Calculated properties

With DFT-r2SCAN, we obtain for LiPu2Nb3N6 in C2/m a minimum Nb–N interatomic distance of 2.01 Å, a minimum Pu–N interatomic distance of 2.30 Å and a minimum Li–N interatomic distance of 2.32 Å.

With DFT-r2SCAN, we obtain for BaO9Sn3Sr2 in C2, #5 a hydrostatic pressure coefficient of the energy gap of 70.9 meV/GPa, a calculated derivative of the band gap with respect to ln V of -11.4 eV, a calculated logarithmic volume derivative of the minimum direct bandgap of -11.7 eV and a bulk modulus B of 160 GPa.

Calculations on a silicon dopant on a boron site (SiB) in B10O21Pb6 in P-1, #2 (Wyck. 2i, x/a = 0.44, y/b = 0.57, z/c = 0.8) with r²SCAN with HSE06 band edges yield a zero-phonon transition energy for hole capture by the q = 0 defect of 3.31 eV, a reorganization energy for hole capture by the q = 0 defect of 1.11 eV, an average phonon energy ⟨ħω⟩ for hole trapping at a defect of charge 0 of 43 meV, a classical NMP hole-capture barrier (initial charge state 0) of 1.08 eV, a free-to-bound emission peak (radiative hole capture, initial q = 0) of 2.19 eV and a 300 K emission peak width (FWHM) for capture of a VBM hole by the 0 charge state of 0.62 eV.

With BLYP, we obtain for Fe2Na2OSe2 in I4/mmm, #139 (90° spin spiral) a net spin moment of 0.00 Bohr magnetons per atom.

Calculations on the yttrium monoaluminate(100) surface in Cmcm, #63 (2 O termination above Y, from the bulk band edges) with DFT-HSE06 yield an E_vac − E_CBM of 0.83 eV.

Calculations on hole carriers in CaO6Sr5 in C2/m, #12 with r²SCAN+SOC yield an absolute Seebeck coefficient S(T = 900 K) at doping level N = 1e+18 cm⁻³ of 874 uV/K, an absolute Seebeck coefficient S(T = 900 K) at doping level N = 1e+19 cm⁻³ of 676 uV/K, an absolute Seebeck coefficient S(T = 900 K) at doping level N = 1e+20 cm⁻³ of 478 uV/K and an absolute Seebeck coefficient S(T = 900 K) at doping level N = 1e+21 cm⁻³ of 282 uV/K.

Calculations on CHf2N2Ta2 in Imm2, #44 with DFT-r2SCAN yield a lowest zone-center optical phonon frequency (negative if imaginary) of 111.6 cm-1.

With DFT-r2SCAN, we obtain for AlCr5V6 in Immm, #71 an elastic constant C11 of 204 GPa, an elastic constant C12 of 75.1 GPa, an elastic constant C13 of 103 GPa, an elastic constant C22 of 230 GPa, an elastic constant C23 of 69.9 GPa and an elastic constant C33 of 208 GPa.

Calculations on Ag4AuSn in C2/m, #12 with WC (remark: doubtful: it includes the strain energy of another functional's geometry) yield a ΔE_f of -0.03 eV atom⁻¹.

With DFT-r2SCAN, we obtain for the tetragonal strontium titanium trioxide(101) surface in I4/mcm, #140 (a half-occupied layer of SrO3 termination above Ti, SrO3 and Ti, from the bulk band edges) a surface IP of 6.19 eV. In the lab, SrTiO3 (cubic perovskite, Pm-3m) shows a surface ionisation energy of 7.5 eV ((001) face, photoelectron spectroscopy).

With DFT-r2SCAN, we obtain for a dilute solid solution of tantalum in platinum in Fm-3m, #225 (remark: it replaces Pt) an enthalpy of solution from the pure element of -3.76 eV, an E_sol at the solubility limit of 0.24 eV, a change in volume on solute incorporation of 1.5 Å³ per solute atom and a vacancy–solute binding energy at the most strongly binding neighbor site of -0.13 eV.

Calculations on RbZnSbCl6 in P312 with r²SCAN+rVV10 yield an E above hull of 58 meV/atom, a crystal binding energy relative to isolated atoms of 2.91 eV atom⁻¹, a mass per unit volume of 2.96 g/cc and an E_form (SOC) of -1.440 eV atom⁻¹.

With DFT-r2SCAN, we obtain for Al4La2PdPt3 in P-4m2, #115 a minimum Pt–Al interatomic distance of 2.50 Å, a minimum Pd–Al interatomic distance of 2.52 Å and a minimum La–Pt interatomic distance of 3.32 Å.

With DFT-r2SCAN, we obtain for Co2GaMn in P4/mmm, #123 a per-atom electron population of the occupied Ga(4p) states of 2.6 and a gallium 4p band centre (filled states only, Fermi level at zero) of -3.90 eV.

With DFT-r2SCAN, we obtain for AuLa2Si3Zn4 in P-4m2, #115 a CIELAB lightness of 79, a CIELAB a* (+ red, − green) of -1, a CIELAB b* of 0.00 and a CIELAB chroma C* of 1.

Calculations on Pt6CuGa2 in P42/mnm with DFT-r2SCAN yield a real dielectric function ε_1(633 nm) of -9.1 and an absorptive part ε_2 of the complex permittivity for 633 nm light of 22.